- orthorhombic Bi1 In1 La2 O7 in Imma, No. 74: r2SCAN+SOC intrinsic Seebeck coefficient at 900 K with DOS scattering -769 μV K⁻¹
- trigonal Ba3 Ca1 O9 Ru2 (01-11) in P-3m1, No. 164, top layer Ba (out of Ba₃O), then O, from the bulk band edges: DFT-HSE06 surface IP 4.40 eV
- rhombohedral Ga2 Mg2 Pt3 in R-3m, No. 166: DFT-r2SCAN G-modulus 63.1 GPa, Young's modulus E 164 GPa, Poisson's ratio 0.30, ρ_calc 11.2 g/cm^3, B 131 GPa, universal anisotropy 0.21
- tetragonal Al1 Cs2 F5 in P4/mmm, No. 123: WC volume per atom 20.5 Å³/atom; vs measured: Al1 Cs2 F5 (Pmn21): volume = 19.29 Å³/atom (295 K, diffraction)